Simulation summary

We ran HSE06 on C on O's site in Sn3O4 (P42/mbc) (site 8h at 0.1 0.62 0) (remark: further charges may be stable) and found that its transition level above valence band (0/-1) is 0.73 eV, its transition level below conduction band (0/-1) is 1.63 eV, its transition level above valence band (-1/-2) is 1.23 eV and its transition level below conduction band (-1/-2) is 1.13 eV.
When cesium closo-dodecaborate (Fm-3) is calculated with r²SCAN, the mean on site force constant (Cs) is 26 N/m, the mean on site force constant (B) is 443 N/m and the mean on site force constant (H) is 149 N/m.
When Ca2TiTaO6 (P2_1/m) is calculated with r2SCAN+U (remark: without LO-TO splitting), the highest zone-center phonon is 843 cm-1.
We ran r²SCAN on NaNiIO6 (P312) and found that its electron mass (in the ab plane) is 4.0 m_e and its electron mass (along c) is 5.6 m_e.
When Rb2TbSbTe4 (P2/m) is calculated with r2SCAN+rVV10, the electron mass (along b) is 0.15 m_e, the electron mass (at 5° from a) is 0.30 m_e and the electron mass (at 5° from the normal to the ab plane) is 0.64 m_e.
When Bi2O2(SO3) (P1) is calculated with r²SCAN (remark: signs depend on the cell's orientation), the electrons' part of the Pockels coefficient (r22) is 1.03 pm/V, the electrons' part of the Pockels coefficient (r31) is -0.16 pm/V, the electrons' part of the Pockels coefficient (r21) is -0.35 pm/V, the electrons' part of the Pockels coefficient (r11) is -1.28 pm/V, the electrons' part of the Pockels coefficient (r51) is 0.39 pm/V and the electrons' part of the Pockels coefficient (r61) is 0.04 pm/V.
When L10 NiZn is calculated with r2SCAN+DMFT at 600 K with a fixed double counting, the magnetic ions' share of the states at the poorer edge of the gap by DMFT, taken as 0 if there is no gap or a wide band sets it is 0.00 %.
When interstitial O (O_i) in zircon-type yttrium orthoarsenate is calculated with r2SCAN with HSE06 band edges, the zero phonon line (hole capture at charge -1) is 3.14 eV, the relaxation energy (hole capture at charge -1) is 2.08 eV, the emission peak if radiative (hole capture at charge -1) is 1.05 eV and the emission width at 300 K (hole capture at charge -1) is 0.82 eV.
We ran r²SCAN on CaMgMn2O4 (Pc) and found that its bulk modulus is 109 GPa.
When RbLi2SbBr6 (R-3) (biaxial ε∥ = -1.6%, (0001) plane) is calculated with r²SCAN, the lowest optical phonon at the zone centre (negative if imaginary) is 39.86 cm⁻¹.
When C23H38N2O (C2) is calculated with HSE06, the computed least direct gap is 5.71 eV and the computed band gap with spin-orbit coupling is 5.66 eV.
When C17H10AgF5N4O2 (P-1) is calculated with r2SCAN+rVV10, the electrons per atom (filled shells, Ag 4d) is 9.9, the band centre from the valence band top (filled shells, Ag 4d) is -1.72 eV, the electrons per atom (filled shells, C 2p) is 2.5, the band centre from the valence band top (filled shells, C 2p) is -5.74 eV, the electrons per atom (filled shells, O 2p) is 4.7 and the band centre from the valence band top (filled shells, O 2p) is -3.24 eV.
We ran r²SCAN on 6H-Ba4Ta2O9 (P6_3/m) (under uniaxial strain of -1.2% in the [1-100] direction) and found that its lattice constant a is 6.048 Å, its lattice constant c is 16.60 Å, its density is 6.613 g/cm³, its mean distance to the nearest neighbour is 2.149 Å, its shortest distance from Ta to its first shell of neighbours is 1.889 Å and its longest distance from Ta to its first shell of neighbours is 1.891 Å. Experiment gives unstrained Ba4Ta2O9 (P63/m) a = 6.189, c = 16.128 Å (diffraction).
When YScMg2 (P4/mmm) is calculated with r²SCAN, the volume is 25.6 Å³/atom.
When Ca2LaGa3 (Cmmm) is calculated with r²SCAN, the mean Bader charge (Ca) is 1.31 e, the mean Bader charge (La) is 1.21 e and the mean Bader charge (Ga) is -1.28 e.
When CsLi2P (Pmmn) is calculated with LDA, the formation energy is -0.60 eV/atom.
When Tl2ThPuSe4 (P2/m) is calculated with r2SCAN+rVV10, the formation energy is -1.39 eV/atom.
We ran r²SCAN on Cu3Nb2O8 (P-1) (300 K) and found that its median speed (heat carriers along the best direction) is 2.1 km/s and its median lifetime (heat carriers along the best direction) is 4.7 ps.
We ran r²SCAN on CmTi2O6 (C2/m) and found that its volume is 12.4 Å³/atom.
When PdTe2 (P-3m1) is calculated with SCAN, the formation energy is -0.39 eV/atom. In the lab, it shows a formation enthalpy of -75.75 kJ/mol (298.15 K, solution calorimetry).
We ran DD-RSH-CAM on a neutral B vacancy defect (Vac_B) (4-fold site) in KBOC (R3m) (supercell size: 60 atoms) (remark: doubtful) and found that its computed widest gap near the Fermi level is 4.906 eV.
We ran PET-OMAD-S (machine-learned potential) on ordered BaS0.5Te0.5 (R-3m) and found that its volume is 36.5 Å³/atom.
When Sc3GeN2 (P6_3/mmc) is calculated with HSE06, the computed band gap is 0.00 eV.
We ran r2SCAN+U on Sr2TaMoO6 (Fm-3m) and found that its density is 6.85 g/cm³.